Q: What does r2SCAN meta-GGA give for Si (Ia-3) (remark: metallic, and in good metals electrons carry most of the heat)?
A: The Pugh's ratio B/G is 1.24, the longitudinal wave velocity is 8.66 km s⁻¹, the transverse sound velocity is 5.40 km s⁻¹, the Debye sound velocity v$_{D}$ is 5.95 km s⁻¹, the characteristic Debye temperature Θ is 671 K and the minimum lattice thermal conductivity κ$_{min}$ is 1.6 W m⁻¹ K⁻¹.
When it is measured, the Debye temperature is 517 K (polycrystal, calorimetric, low-temperature heat capacity). When Si (Fd-3m) is measured, the longitudinal speed of sound is 8.43 km/s (approximate, anisotropic) and the transverse speed of sound is 5.34 km/s.

Q: What does r²SCAN+rVV10 give for Cs$_{2}$TlTa$_{6}$Cl$_{18}$ (R$\bar{3}$, rhombohedral)?
A: The average Bader volume of Cs is 36.2 Å^3, the average Bader volume of Tl is 31.2 Å^3, the average Bader volume of Ta is 13.7 Å^3 and the average Bader volume of Cl is 28.4 Å^3.

Q: What does r2SCAN meta-GGA give for Sm2SiO4Te (Pbcm)?
A: The hole effective mass along b is 0.38 m_0, the m$_{h}$* (∥ a) is 9.0 m_0 and the hole effective mass along the c axis is 10 m_0.

Q: What does PBE0 give for Sr$_{16}$Hf$_{7}$PoO$_{32}$ (P$\bar{1}$, triclinic) (no spin)?
A: The mass density is 6.47 g/cm³.

Q: What does r²SCAN+rVV10 give for a film of CdTe(110) on Rb$_{2}$Se(110)?
A: The work per unit area to separate the interface into two free surfaces is 0.48 J m⁻², the minimum interfacial distance is 2.62 Å and the interface dipole potential is 2.00 eV.

Q: What does DFT (PBEsol) give for ordered Mg$_{0.5}$Zn$_{0.5}$LaGe (Immm, orthorhombic) (on the lattice of MgZnLa2Sn2)?
A: The K$_{0}$ is 35 GPa.

Q: What does linear response in r²SCAN give for Ti$_{3}$NbC$_{4}$ (Cmmm, orthorhombic)?
A: The electron-phonon coupling constant λ is 0.41.

Q: What does r²SCAN+rVV10 with HSE06 band edges give for a vacancy on the Se sublattice in ordered CdSe$_{0.25}$S$_{0.75}$ (R3m, rhombohedral) (remark: further charges may be stable)?
A: The ZPL for capture of a valence-band hole (initial charge state +1) is 1.16 eV, the average vibrational quantum for hole capture by a center of charge +1 is 10 meV and the crossing-point barrier for nonradiative multiphonon hole capture by the center in charge state +1 is 0.00 eV.